Task: estimate the vdW-DF3-opt2 result for bismuthinite (Bi2S3).
Answer: volume 24.9 Å³/atom
Measurements on Bi2S3 (Pnma) find a volume of 25.11 Å³/atom (diffraction).

Task: estimate the DFT (r2SCAN) result for CaCuN (calcium copper nitride) (space group P42/mmc) (temperature: 600 K).
Answer: lattice thermal conductivity (a) 6.2 W/(m K), lattice thermal conductivity (b) 6.2 W/(m K) and lattice thermal conductivity (c) 2.6 W/(m K)

Q: What does hybrid DFT (HSE06) give for Mg3Y2LuN3O3 (space group C2/m)?
A: The mean electron mass is 0.30 m_e.

Q: What does DFT (r2SCAN) give for Gd3(SeO3)4F (space group P63mc)?
A: The energy above hull is 0.0 meV/atom, the cohesive energy is 5.03 eV/atom and the density is 5.06 g/cm³.